We ran r2SCAN+rVV10 on P63/mmc Ta4AlC3(0001) on P4/nmm Bi2OS2(001) and found that its shortest film–substrate distance is 2.39 Å and its potential step due to the interface dipole is 0.812 eV.
We ran PBEsol on Ag2CS3 (P21/m) and found that its B_0 is 30 GPa.
When rock salt neodymium phosphide is calculated with r²SCAN, the volume is 26 A^3/atom. Experimentally, it has a volume of 22.93 Å³/atom (diffraction).
We ran HSE06 on open-framework silicon (Si24) (+1.6% strain applied along the [001] axis) and found that its electron band mass is 0.29 m_e. Measurements on unstrained Si (phase not stated) find an electron mass of 0.19 m_e (light electrons (smaller of two masses)).
When strontium chromite (P21/m) is calculated with HSE06, the maximum magnitude of the atomic-sphere moment μ(Cr) is 1.64 Bohr magnetons. In the lab, SrCrO3 (tetragonal perovskite, P4/mmm) shows an ordered moment of 0.8 μB (for Cr, minority tetragonal phase).
We ran r²SCAN on Pt6CoTi (P4/mmm) and found that its ε″ (interband, 0.5 eV) is 24, its ε″ (interband, 0.75 eV) is 39, its ε″ (interband, 1 eV) is 40, its ε″ (interband, 1.25 eV) is 51, its ε″ (interband, 1.5 eV) is 46 and its ε″ (interband, 2 eV) is 43.
When RuMg3O5 (C2/m) is calculated with r²SCAN, the volumetric mass density is 4.59 g/cc, the formation energy with respect to competing phases is 99 meV per atom and the E_coh per atom is 5.13 eV per atom.
We ran r²SCAN on ZrY3N4 (Cmmm) and found that its temperature coefficient of resistivity at 300 K is 0.47 % per K, its resistivity ρ at T = 77 K is 0.97 μΩ-cm, its 300 K resistivity of a 8 nm line along the most conductive of the three axes is 34 μΩ-cm, its current-weighted electron mean free path at 300 K is 12 nm, its τ_Drude (300 K) is 13 fs and its electronic contribution to the thermal conductivity at 300 K (Wiedemann–Franz law) is 44 W/(m K).
We ran r2SCAN+U on double perovskite WNiCa2O6 and found that its Ca rms displacement from equilibrium along a, ⟨u_a²⟩^(1/2), at 298 K is 0.083 Å, its rms displacement of Ca along the b axis at 298 K is 0.081 Å, its rms vibrational amplitude of calcium in the c direction at 298 K is 0.085 Å, its Ni rms displacement from equilibrium along a, ⟨u_a²⟩^(1/2), at 298 K is 0.066 Å, its rms displacement of Ni along the b axis at 298 K is 0.065 Å and its rms vibrational amplitude of nickel in the c direction at 298 K is 0.063 Å.
We ran HSE06 on NiLi2H6 (Fm-3m) and found that its theoretical E_g^dir is 5.07 eV and its theoretical electronic band gap E_g with SOC included is 3.27 eV.
We ran r²SCAN on Zn3AuLa3 (Imm2) and found that its PDOS(E_F) of lanthanum 5d orbitals per eV per atom of La is 1.34, its PDOS(E_F) of lanthanum 4f orbitals per eV per atom of La is 0.16, its PDOS(E_F) of gold 5d orbitals per eV per atom of Au is 0.067 and its PDOS(E_F) of zinc 3d orbitals per eV per atom of Zn is 0.011.
We ran r2SCAN shifted to the HSE06 gap on RuCaNa2O4 (Imma) and found that its a-axis refractive index at 589 nm is 2.22, its refractive index for 589 nm light polarised parallel to the b-axis is 2.01 and its n (E ∥ c, λ = 589 nm) is 2.26.
When Cu2NaF8 (C2/m) is calculated with HSE06, the theoretical VBM–CBM gap is 0.0 eV.
When IrMg4Sr (Pmma) is calculated with r²SCAN, the average partial charge on strontium by Bader partitioning is 1.22 e, the average partial charge on magnesium by Bader partitioning is 0.88 e and the average partial charge on iridium by Bader partitioning is -4.75 e.
We ran r²SCAN on AlIn2As3 (P-3m1) and found that its theoretical VBM–CBM gap is 0.0 eV.
We ran PBEsol on MoNb4Hf(001) surface (P4/mmm) and found that its specific surface energy is 2.1 J/m².
We ran PET-OMat-S (machine-learned potential) on nickel monoxide (R-3m) and found that its volume is 9 A^3/atom. When NiO (Fm-3m) is measured, the volume is 9.12 Å³/atom (diffraction).
When BiInO3 (Pna21) (at 300 K) is calculated with r²SCAN, the 50% thermal conductivity accumulation frequency is 38 cm-1 and the 90% thermal conductivity accumulation frequency is 135 cm-1.
We ran HSE06 on ordered BeSe0.5Te0.5 (I-42d) and found that its theoretical VBM–CBM gap is 3.0 eV.
When Ag2SeI4 (I4/m) is calculated with optB88-vdW, the direction-averaged hole mass m_h (harmonic mean) is 1.291 m_e, the G_VRH is 7.63 GPa, the polycrystalline Young's modulus (Hill) is 19.78 GPa, the elastic modulus C11 is 30.75 GPa and the elastic modulus C12 is 7.38 GPa.
When Co2MnSn (Fm-3m) (at 600 K) is calculated with r²SCAN (remark: metallic, and in good metals electrons carry most of the heat; by PBEsol, their part is 90 W/(m K) at 300 K; the lattice part leaves out scattering by electrons, so may be too high), the phonon thermal conductivity is 8.9 W/(m K), the k_L (no isotope scattering) is 9.0 W/(m K), the lattice thermal conductivity κ_L for 100 nm grains is 7.3 W/(m K), the lattice heat diffusivity is 2.9 mm²/s, the isochoric heat capacity Cv is 3.08 MJ/(m³ K) and the anharmonic linewidth/frequency (heat-capacity-weighted, %) is 1.1.
We ran HSE06 on iron(III) tantalate (P2/c) and found that its theoretical E_g^dir is 3.69 eV and its theoretical electronic band gap E_g with SOC included is 3.66 eV.
We ran SevenNet-l3i5 (machine-learned potential) on AgAcPb2Se4 (I4/mmm) (remark: without LO-TO splitting) and found that its highest optical phonon frequency at Γ is 136 cm-1.
We ran r²SCAN on CuRh6Fe (P4/mmm) and found that its avg. Bader vol. (Fe) is 9.7 Å3, its avg. Bader vol. (Rh) is 14.5 Å3 and its avg. Bader vol. (Cu) is 10.4 Å3.